DFT results

orthorhombic C₂H₆Br₅SeTa (Cmc2₁, orthorhombic), at 2 GPa
functional: r2SCAN+D3(BJ)
calculated minimum vertical band gap: 2.128 eV

monoclinic AgGa₂Zn₈ (C2/m, monoclinic)
functional: r2SCAN
rigidity modulus: 22.6 GPa
tensile modulus: 61.8 GPa
lateral contraction ratio ν: 0.37
mass density: 7.59 g/cm^3
bulk modulus: 73.2 GPa
universal elastic anisotropy index: 3.9

In4GaAs5 (I-4m2), neutral Ga-on-In antisite (site 1 of 2), 30-atom cell, from the pure elements
functional: HSE06
remark: doubtful: it includes the strain energy of another functional's geometry
ΔE_f: -0.13 eV

orthorhombic ErNaO₆Ti₂ (Pmn2₁, orthorhombic), (210) surface
functional: r2SCAN
surface energy σ: 1.19 J m-2

Pm-3m NiAl(110) on P-1 In4Sn3O12(001)
functional: r2SCAN+rVV10 with HSE06 band edges
remark: this method failed a lab check: a barrier's change between two metals on one substrate
Schottky barrier to the conduction band: -0.49 eV
Schottky barrier to the valence band: 3.27 eV

triclinic C₈H₆I₄ (P-1, triclinic)
functional: r2SCAN+D4
total (electronic + ionic) dielectric constant: 4.1

orthorhombic CaIn₂O₄ (Cmcm, orthorhombic), negative charge carriers (e⁻)
functional: r2SCAN + spin-orbit coupling
900 K Seebeck coefficient when doped to 1e+18 carriers per cubic centimeter: -469 uV/K
900 K Seebeck coefficient when doped to 1e+19 carriers per cubic centimeter: -274 uV/K
900 K Seebeck coefficient when doped to 1e+20 carriers per cubic centimeter: -109 uV/K

tetragonal Al₃SrZn (I-4m2, tetragonal)
functional: r2SCAN
g(E_F): 0.23 per eV per atom

rhombohedral MgPt₈Sr₃ (R3m, rhombohedral)
functional: r2SCAN
interband imaginary permittivity ε″ at 3 eV: 10
interband imaginary permittivity ε″ at 5 eV: 5.6

monoclinic Nb₂O₈Pu (C2/m, monoclinic)
functional: r2SCAN
effective mass of holes in a direction inclined at 26° to [101]: 2.7 mₑ
effective mass of holes in the b direction: 6.3 mₑ
effective mass of holes in a direction inclined at 6° to [10−1]: 20 mₑ

hexagonal NRe₂ (P6₃/mmc, hexagonal)
functional: r2SCAN
K_0: 420 GPa
experiment: bulk modulus 401 GPa (powder, experimental bulk modulus from cited work)

orthorhombic C₂GdNi (Amm2, orthorhombic)
functional: r2SCAN
Gd 5d partial density of states at the Fermi level per eV per Gd atom: 0.39
Gd 4f partial density of states at the Fermi level per eV per Gd atom: 0.025
Ni 3d partial density of states at the Fermi level per eV per Ni atom: 0.25
C 2p partial density of states at the Fermi level per eV per C atom: 0.13

tetragonal MgPt₂SrTi (I-4m2, tetragonal), Cd substituting for Mg (Cd_Mg), 1 of 5 replaced
functional: r2SCAN+D3(BJ)-ATM
DOS within ~0.4 eV of E_F: 0.835 states/eV per atom

Ca2BiTaO6 (Fm-3m)
functional: MACE-MPA-0 (machine-learned potential)
energy relative to the Amm2 phase: 201.9 meV/atom

rhombohedral Se₂Ta (R-3m, rhombohedral)
functional: r2SCAN+rVV10
CIELAB lightness: 66
CIELAB a* (+ red, − green): 11
b* value: 24
chroma C*: 27

CdAlSbS (R3m)
functional: r2SCAN+rVV10 and r2SCAN
effective LO phonon energy ħω_LO: 32 meV

monoclinic CoGaMn₂N (C2/m, monoclinic)
functional: r2SCAN
Ga 4p electron count per atom (filled states): 2.7
Ga 4p-band center vs. E_F (occupied states): -3.39 eV
N 2p electron count per atom (filled states): 4.3
N 2p-band center vs. E_F (occupied states): -6.37 eV

NiTeO4 (P21/c)
functional: r2SCAN+U
maximum local magnetic moment: 1.71 μB
saturation magnetic polarisation J_s: 0.00 T
magnetic energy difference ΔE = E_other − E_FM (lowest-energy other order): -16 meV per magnetic atom

tetragonal BaPdSi₂Sn (I4mm, tetragonal), +1.5% [001]/[110] shear strain
functional: HSE06
frequency of the lowest Γ-point optical mode (negative values denote imaginary frequencies): 86.77 1/cm

SrCa3Cu2O6 (Cm)
functional: r2SCAN and HSE06
max. longitudinal piezo coefficient e: 0.14 C m⁻²
maximum longitudinal piezoelectric coefficient d_33*: 0.8 pC/N
max. shear d coefficient: 2.0 pC/N
hydrostatic d coefficient magnitude: 0.1 pC/N
longitudinal g_max: 7.4 mV m/N
maximum thickness-mode electromechanical coupling coefficient k_t²: 0.1 %

orthorhombic Au₄Ga₄Mg₃ (Immm, orthorhombic)
functional: r2SCAN
ħω_p (intraband, unscreened): 6.00 eV
lowest principal unscreened plasma frequency: 5.27 eV
position of the lowest plasmon resonance: 12.33 eV
LSPR quality factor −ε′/ε″ (λ = 633 nm): 0.74
percentage of solar radiation absorbed by an opaque slab: 27 %
light transmittance τ_v of a 10 nm layer: 22 %

tetragonal Cl₆CuEuK₂ (I4/mmm, tetragonal)
functional: r2SCAN+rVV10
formation energy from the elements: -2.00 eV/atom

hexagonal C₂SeSnZr₄ (P-6m2, hexagonal), -0.75% biaxial strain parallel to (0001)
functional: r2SCAN
DOS within ~0.2 eV of E_F: 0.344 states/eV per atom
strain energy: 1.674 meV/atom
mean in-plane normal stress in the tension-positive convention: -2.077 GPa

zincblende InP (F-43m, cubic), Na substituting for In (Na_In)
functional: DD-RSH-CAM
remark: further charges may be stable
luminescence band width at 300 K for capture of an electron by the defect with charge -1: 0.27 eV